uvarovite (Ca3Cr2Si3O12) by r2SCAN+U -> max. phonon frequency 1003 cm⁻¹, mean phonon frequency 458 cm⁻¹, Debye temperature from the first moment of the phonon density of states 878 K, maximum phonon gap 175 cm⁻¹, vibrational energy at 0 K 85.1 meV per atom, specific heat capacity at constant volume cV (T = 298 K) 0.674 J/g·K [lab value: Debye temperature = 733 K (single crystal, from elastic constants, mean sound speed from measured single-crystal elastic constants)]
K2Pb3(CO3)3F2 (P63/mmc) by r2SCAN+rVV10 -> max. phonon frequency 1501 cm⁻¹, highest LO phonon frequency at Γ 1501 cm⁻¹, mean phonon frequency 422 cm⁻¹, Debye temperature from the first moment of the phonon density of states 809 K, maximum phonon gap 329 cm⁻¹, vibrational energy at 0 K 78.4 meV per atom
trigonal Ba3CaRu2O9 (No. 164) by r2SCAN meta-GGA -> max. phonon frequency 778 cm⁻¹, mean phonon frequency 305 cm⁻¹, Debye temperature from the first moment of the phonon density of states 586 K, maximum phonon gap 49 cm⁻¹, vibrational energy at 0 K 56.8 meV per atom, specific heat capacity at constant volume cV (T = 298 K) 0.381 J/g·K [lab value: Ba3CaRu2O9 (P63/mmc): Debye temperature = 360 K (polycrystal, calorimetric, heat capacity)]
Tl3Ga9O2S13 (P-6) by r2SCAN meta-GGA -> max. phonon frequency 630 cm⁻¹, highest LO phonon frequency at Γ 630 cm⁻¹, mean phonon frequency 221 cm⁻¹, Debye temperature from the first moment of the phonon density of states 424 K, maximum phonon gap 189 cm⁻¹, vibrational energy at 0 K 41.1 meV per atom
BaMnS3 (P63/mmc) by r2SCAN meta-GGA (remark: has imaginary modes; may be too low, without LO-TO splitting) -> max. phonon frequency 362 cm⁻¹
triclinic Ga3AlO6 (No. 2) by r2SCAN meta-GGA -> max. phonon frequency 823 cm⁻¹, highest LO phonon frequency at Γ 816 cm⁻¹, mean phonon frequency 419 cm⁻¹, Debye temperature from the first moment of the phonon density of states 804 K, maximum phonon gap 0 cm⁻¹, vibrational energy at 0 K 78.0 meV per atom
rhombohedral Y2CSe (No. 160) by r2SCAN meta-GGA -> max. phonon frequency 544 cm⁻¹, highest LO phonon frequency at Γ 539 cm⁻¹, mean phonon frequency 216 cm⁻¹, Debye temperature from the first moment of the phonon density of states 415 K, maximum phonon gap 19 cm⁻¹, vibrational energy at 0 K 40.2 meV per atom
CaCoP2O7 (P-1) by r2SCAN+U -> max. phonon frequency 1233 cm⁻¹, highest LO phonon frequency at Γ 1233 cm⁻¹, mean phonon frequency 484 cm⁻¹, Debye temperature from the first moment of the phonon density of states 928 K, maximum phonon gap 170 cm⁻¹, vibrational energy at 0 K 89.9 meV per atom